[HSE06 hybrid DFT] CoIr2Se4 (Fd-3m): calculated least direct gap = 1.36 eV
[r2SCAN meta-GGA] Fr2KSmF6 (Fm-3m) (remark: 4f levels left out): calculated least direct gap = 6.98 eV, calculated band gap with spin-orbit coupling = 6.89 eV, calculated least direct gap with spin-orbit coupling = 6.89 eV
[HSE06 hybrid DFT] TiSn(BO3)2 (R-3): calculated least direct gap = 3.24 eV, calculated band gap with spin-orbit coupling = 3.16 eV, calculated least direct gap with spin-orbit coupling = 3.23 eV
[HSE06 hybrid DFT] Tl5InO4 (C2/m): calculated least direct gap = 1.29 eV, calculated band gap with spin-orbit coupling = 0.61 eV, calculated least direct gap with spin-orbit coupling = 1.18 eV
[r2SCAN+U+rVV10] Fe3Sb2O4Br4 (Cmce): calculated least direct gap = 2.36 eV, calculated band gap with spin-orbit coupling = 2.32 eV
[HSE06 hybrid DFT] AgNbS2 (P63/mmc): calculated least direct gap = 0.99 eV, calculated band gap with spin-orbit coupling = 0.00 eV
[r2SCAN meta-GGA] NaCuHfSe3 (Pnma): calculated least direct gap = 0.59 eV, calculated band gap with spin-orbit coupling = 0.58 eV; vs experiment: NaCuHfSe3 (P21/m): band gap = 1.3 eV (powder, diffuse reflectance)
[HSE06+D3] LiAs4S6I (P-31m): calculated least direct gap = 2.64 eV, calculated band gap with spin-orbit coupling = 2.26 eV, density = 3.61 g/cm³, energy above competing phases = 78 meV/atom
[r2SCAN meta-GGA] CuNbO3 (P21/c): calculated least direct gap = 0.97 eV; vs experiment: CuNbO3 (C2/m): smallest direct gap = 2.09 eV (powder, diffuse reflectance)
[HSE06+D3] MnPo (F-43m): calculated least direct gap = 2.25 eV, calculated band gap with spin-orbit coupling = 1.82 eV, density = 6.57 g/cm³
[HSE06 hybrid DFT] ordered Ga0.75Al0.25N (P-43m): calculated least direct gap = 3.63 eV; vs experiment: Ga0.75Al0.25N (alloy, P63mc): band gap = 3.95 eV (film, 106 nm, 300 K, spectroscopic ellipsometry)
[HSE06 hybrid DFT] BaCu2V2O8 (P-1): calculated least direct gap = 3.68 eV
[HSEsol] chalcopyrite MgSnAs2 (I-42d): calculated least direct gap = 1.28 eV, density = 4.50 g/cm³, energy above competing phases = -25 meV/atom
[HSE06 hybrid DFT] C7H9CoNO7 (P-1): calculated least direct gap = 4.02 eV
[HSE06 hybrid DFT] La3PdGa5O14 (P321): calculated least direct gap = 3.76 eV, calculated band gap with spin-orbit coupling = 3.57 eV
[HSE06 hybrid DFT] HfTiO4 (I41/amd): calculated least direct gap = 5.30 eV